DFT results

CaMgZn10 (Pmmm, no. 47) by r²SCAN → volume 16 Å³ per atom
BaIn2P2 (P21/m, no. 11) by r²SCAN+rVV10 → mean Bader basin volume (Ba) 27.6 Å³, mean Bader basin volume (In) 24.1 Å³, mean Bader basin volume (P) 30.2 Å³
Ba2SiO4 (Pnma) by r²SCAN → volume 19 Å³ per atom [experiment: volume = 15.84 Å³/atom (diffraction)]
InGaAlP3 (Pm), Ge substituting for Ga (site 1 of 2), 1 in 4 by HSE06 (remark: doubtful) → theoretical widest gap near the Fermi level 1.032 eV, net spin moment of the cell 0.000 μB, largest spin moment on one atom 0.000 μB
orthorhombic Si2N2O(100) on tetragonal SnO2(100), coincidence cell 3 by r²SCAN+rVV10 → shortest distance across 1.68 Å
Fm-3m LuN(100) on Fd-3m Si(111), fit 2 by r²SCAN+rVV10 → shortest distance across 1.81 Å
Ti3TeSe5 (P31m, no. 157) by rev-vdW-DF2 → energy of formation -1.1 eV per atom
TaVN (P31m, no. 157) by r²SCAN → resistivity from phonons at 300 K (in the basal plane) 46.39 μΩ cm, resistivity from phonons at 300 K (along c) 30.11 μΩ cm, electron-phonon coupling constant λ 0.388, electrons' mean free path at 300 K 4.656 nm
RbBaInP2 (C2/m) by r²SCAN+rVV10 → energy above hull 69 meV/atom, cohesive energy 3.32 eV/atom, density 4.07 g/cm³
Ta4WV (P4/mmm, no. 123) by PET-MAD-S 1.6 (machine-learned potential) → lowest optical phonon at the zone centre (negative if imaginary) 64.79 cm⁻¹
MoTeS on HfS2 by r²SCAN+rVV10 → binding energy 15.6 meV/Å², spacing 3.33 Å, interface dipole 0.00631 eV
ordered Hf0.5Ti0.5S0.5SeTe0.5 (Pm, no. 6), +6.75% shear strain between [001] and [010] by LDA (remark: doubtful: the cells may differ in a second way, such as a distortion that only some of them made, so their differences needn't come from the stated change) → density of states within about 0.2 eV of the Fermi level 0.169 states/eV per atom